r2SCAN+rVV10 predicts that USr₃S₆ (R3̄c) (at 600 K) has a 3rd-order/2nd-order force ratio in percent for thermal displacements with classical statistics of 24, a 100 × τ_4ph⁻¹/τ_total⁻¹ for heat-carrying modes of 11 and a tunnelling contribution as a percentage of thermal conductivity of 28.
r2SCAN+rVV10 gives CoDy₆Te₂ (P6̄2m) a plasma energy of 2.09 eV, an rms electron group velocity at E_F of 2.28 ×10⁵ m/s, a resistivity–mean free path product (ρλ) of 29.7 ×10⁻¹⁶ Ω m², a smallest principal plasma frequency of 1.47 eV, a maximum Drude plasma frequency of 2.97 eV and a ρλ product along the best axis of 17.3 ×10⁻¹⁶ Ω m².
r2SCAN predicts that ordered Sc₀.₂In₀.₈N (F4̄3m) has a calculated band gap E_g of 0.59 eV.
HSE06 gives IrBa₂O₄ (I4/mmm) (-1% biaxial strain in the (110) plane) a frequency of the lowest Γ-point optical mode (negative values denote imaginary frequencies) of 94.36 cm-1.
r2SCAN+rVV10 with HSE06 band edges predicts that monoclinic YTaO₄(001) contacted by CsCl-type YAg(110) (remark: this method failed a lab check: a barrier's change between two metals on one substrate) has an n-type Schottky barrier of 0.592 eV and a p-type Schottky barrier of 5.04 eV.
r2SCAN gives In₃Pt₁₂Nb (P4/mmm) an interband ε_2 at 3 eV of 20 and an interband ε_2 at 5 eV of 6.9.
r2SCAN gives RhAgRb₂H₆ (P3̄m1) (-3% biaxial strain in the (0001) plane) a cell length a of 5.789 Å, a c-axis lattice parameter of 5.309 Å, a mass density of 4.179 g/cm3, a mean nearest-neighbour (NN) spacing of 1.975 Å, a minimum first-shell coordination distance d_min of H of 1.671 Å and a distance from H to its farthest first-shell neighbor of 1.671 Å.
r2SCAN + spin-orbit coupling gives SiBr₂F₁₀ (P2₁/c) a valence-band spin-splitting energy of 0.00 meV, an α (VB spin splitting) of 0.00 eV Å, a SOC-induced conduction-band spin splitting of 0.00 meV and a SOC-induced spin-splitting parameter α (conduction band) of 0.00 eV Å.
r2SCAN predicts that the (101̄1) facet of barium silicide (BaSi₂) (P6/mmm) (14.5 Å film) has a mean nearest-neighbour (NN) spacing of 2.705 Å, a slab thickness between the outermost nuclei of 12.59 Å and a separation of the closest pair of atoms of 2.365 Å.
r2SCAN gives LiKN₂H₄S₂O₆ (P2₁) (remark: signs depend on the cell's orientation) a piezoelectric modulus d34 of 0.9 pC/N and a piezoelectric modulus d36 of 2.5 pC/N.
PBEsol predicts that Sc4RhCo2Hg (R-3m) (+1.2% biaxial strain in the (0001) plane) has a cell length a of 4.586 Å, a c-axis lattice parameter of 22.19 Å, a mass density of 7.412 g/cm3, a mean nearest-neighbour (NN) spacing of 2.660 Å, a minimum first-shell coordination distance d_min of Hg of 2.852 Å and a distance from Hg to its farthest first-shell neighbor of 3.252 Å.
r2SCAN+U predicts that KCuPO₄·H₂O (P2₁/c) has a zz component of the K electric-field-gradient tensor in its principal axis system of 1.52 ×10²¹ V/m², a K quadrupolar asymmetry parameter η_Q of 0.46, an absolute value of eQV_zz/h at the potassium nucleus of 2.21 MHz, a max. NQR freq. (K) of 1.14 MHz, a zz component of the Cu electric-field-gradient tensor in its principal axis system of -10.7 ×10²¹ V/m² and a Cu quadrupolar asymmetry parameter η_Q of 0.31.
When B2O3 (phase not stated) is measured, the mean surface energy is 0.096 J/m² (solid). r2SCAN gives the (100) facet of diboron trioxide (B₂O₃) (Imm2) a γ_surf of 0.48 J/m².
r2SCAN predicts that Ni₂HfSi₃ (I4/mmm) has a Hf-5d N(E_F) per eV per Hf atom of 0.45, a Ni-3d N(E_F) per eV per Ni atom of 0.38 and a Si-3p N(E_F) per eV per Si atom of 0.15.
r2SCAN predicts that ScTbGe₂O₇ (C2) has a closest Ge–O contact distance of 1.74 Å, a closest Sc–O contact distance of 2.08 Å and a closest Tb–O contact distance of 2.23 Å.
HSE06 predicts that MgCo2O4 (Fd-3m) (remark: doubtful: it includes the strain energy of another functional's geometry) has a formation energy per atom of -1.88 eV per atom.
mBEEF gives a neutral B vacancy in hP16-WB3 (P63/mmc) (48-atom cell, B-rich) (remark: doubtful: it includes the strain energy of another functional's geometry) a formation energy of 2.47 eV.
r2SCAN+rVV10 gives Bi₃La₄Sr₂N₂ (I4/mmm) a reflectance at a wavelength of 450 nm of 41 %, a reflectance at a wavelength of 550 nm of 33 %, a reflectance at a wavelength of 633 nm of 33 % and a reflectance at a wavelength of 650 nm of 32 %.
HSE06 gives Re₂CoCsO₈ (C2/m) a calculated direct gap E_g^dir of 0.73 eV and a calculated E_g (with SOC) of 0.69 eV.
In the lab, unstrained ZnS (P63mc) shows a volume of 19.81 Å³/atom (diffraction). Stillinger-Weber (force field) gives 2H-zinc monosulfide (-1.2% uniaxial strain along [11-20]) a V/N of 19.7 Å3/atom.
vdW-DF-C09 gives Ba2SrSn3O9 (Cmmm) a formation energy per atom of -2.43 eV per atom.
r2SCAN+rVV10 predicts that C₆H₄LiNO₃ (C2/c) has an average Bader volume per Li atom of 3.1 Å³, an average Bader volume per C atom of 10.0 Å³, an average Bader volume per O atom of 17.0 Å³, an average Bader volume per N atom of 9.0 Å³ and an average Bader volume per H atom of 5.7 Å³.
r2SCAN predicts that Pd₆MnMg₂ (P4₂/mnm) (remark: the magnetic order is undecided) has a net magnetization of 0.50 μ_B/atom.
r2SCAN predicts that BaMg2Ag2 (I4/mmm) has a zz component of the Ba electric-field-gradient tensor in its principal axis system of -2.81 ×10²¹ V/m², a Ba quadrupolar asymmetry parameter η_Q of 0.00, an absolute value of eQV_zz/h at the barium nucleus of 16.1 MHz, a max. NQR freq. (Ba) of 8.03 MHz, a zz component of the Mg electric-field-gradient tensor in its principal axis system of 0.54 ×10²¹ V/m² and a Mg quadrupolar asymmetry parameter η_Q of 0.00.